Simulation summary

* ScPdPt [Cmcm]: DFT (r2SCAN) energy above hull 39 meV/atom, cohesive energy 5.65 eV/atom, states at Fermi level 0.38 per eV per atom, unenhanced Sommerfeld coefficient 2.67 mJ/(mol K²), density 11.26 g/cm³, formation energy with spin-orbit coupling -1.019 eV/atom
* monoclinic Na₂Mn₂CrS₆ [No. 12]: DFT (r2SCAN) energy above hull 18 meV/atom, cohesive energy 3.79 eV/atom, states at Fermi level 0.30 per eV per atom, unenhanced Sommerfeld coefficient 7.9 mJ/(mol K²), density 3.12 g/cm³
* trigonal Sc₂Mg₃Cu₄ [No. 164]: DFT (r2SCAN) energy above hull 47 meV/atom, cohesive energy 3.34 eV/atom, states at Fermi level 0.56 per eV per atom, unenhanced Sommerfeld coefficient 11.88 mJ/(mol K²), density 4.62 g/cm³
* orthorhombic La₃Cu₃Zn₈ [No. 71]: DFT (r2SCAN) energy above hull 57 meV/atom, cohesive energy 2.80 eV/atom, states at Fermi level 0.54 per eV per atom, unenhanced Sommerfeld coefficient 17.6 mJ/(mol K²), density 7.23 g/cm³
* orthorhombic Y₃RhIr₂InSn₂ [No. 38]: DFT (r2SCAN) energy above hull 4 meV/atom, cohesive energy 5.44 eV/atom, states at Fermi level 0.77 per eV per atom, unenhanced Sommerfeld coefficient 16.29 mJ/(mol K²), density 9.70 g/cm³, formation energy with spin-orbit coupling -0.883 eV/atom
* tetragonal Co₅Zn₂GaB₂ [No. 127]: DFT (r2SCAN) energy above hull 68 meV/atom, cohesive energy 4.29 eV/atom, states at Fermi level 0.39 per eV per atom, unenhanced Sommerfeld coefficient 9.1 mJ/(mol K²), density 8.49 g/cm³
* orthorhombic Sr₃Ir₂In₃ [No. 63]: DFT (r2SCAN) energy above hull 46 meV/atom, cohesive energy 3.82 eV/atom, states at Fermi level 0.68 per eV per atom, unenhanced Sommerfeld coefficient 12.88 mJ/(mol K²), density 7.55 g/cm³, formation energy with spin-orbit coupling -0.460 eV/atom
* trigonal Ba₂Zn₂Ga₂Cr₇Sn₂O₂₂ [No. 164]: r2SCAN+U energy above hull 0.0 meV/atom, states at Fermi level 0.23 per eV per atom, unenhanced Sommerfeld coefficient 20.4 mJ/(mol K²), density 5.84 g/cm³, formation energy with spin-orbit coupling -2.362 eV/atom
* Sr2Mg3Zn4 [Cmce]: DFT (r2SCAN) energy above hull 71 meV/atom, cohesive energy 1.74 eV/atom, states at Fermi level 0.47 per eV per atom, unenhanced Sommerfeld coefficient 9.90 mJ/(mol K²), density 3.98 g/cm³
* tetragonal NbIr₂Cu [No. 139]: DFT (r2SCAN) energy above hull 61 meV/atom, cohesive energy 6.57 eV/atom, states at Fermi level 0.52 per eV per atom, unenhanced Sommerfeld coefficient 4.92 mJ/(mol K²), density 15.53 g/cm³, formation energy with spin-orbit coupling -0.425 eV/atom
* triclinic NiPt [No. 2]: DFT (r2SCAN) energy above hull 43 meV/atom, cohesive energy 5.26 eV/atom, states at Fermi level 0.89 per eV per atom, unenhanced Sommerfeld coefficient 4.20 mJ/(mol K²), density 15.9 g/cm³, formation energy with spin-orbit coupling -0.082 eV/atom [lab value: NiPt (P4/mmm): formation enthalpy -19 kJ/mol (298 K, calorimetry); Pt0.5Ni0.5 (alloy, disordered fcc, Fm-3m): Sommerfeld coefficient 12.81 mJ/(mol K²) (polycrystal, disordered, low-temperature specific heat)]
* rhombohedral Sr₃Y₃ScSe₈ [No. 166]: r2SCAN+rVV10 energy above hull 37 meV/atom, cohesive energy 5.17 eV/atom, states at Fermi level 0.29 per eV per atom, unenhanced Sommerfeld coefficient 10.2 mJ/(mol K²), density 4.86 g/cm³
* K2TlMnI6 [P1]: r2SCAN+U+rVV10 energy above hull 70 meV/atom, states at Fermi level 0.17 per eV per atom, unenhanced Sommerfeld coefficient 4.1 mJ/(mol K²), density 4.58 g/cm³, formation energy with spin-orbit coupling -0.995 eV/atom
* orthorhombic Hf₃RhN [No. 63]: DFT (r2SCAN) energy above hull 0.0 meV/atom, cohesive energy 7.09 eV/atom, states at Fermi level 0.43 per eV per atom, unenhanced Sommerfeld coefficient 5.10 mJ/(mol K²), density 13.35 g/cm³, formation energy with spin-orbit coupling -1.228 eV/atom
* Ti4Mn3Cu [P4/mmm]: DFT (r2SCAN) energy above hull 9 meV/atom, cohesive energy 4.16 eV/atom, states at Fermi level 0.84 per eV per atom, unenhanced Sommerfeld coefficient 15.84 mJ/(mol K²), density 6.32 g/cm³
* hexagonal Sc₆MgHf₂ [No. 187]: DFT (r2SCAN) energy above hull 58 meV/atom, cohesive energy 4.24 eV/atom, states at Fermi level 0.67 per eV per atom, unenhanced Sommerfeld coefficient 14.13 mJ/(mol K²), density 4.96 g/cm³, formation energy with spin-orbit coupling 0.044 eV/atom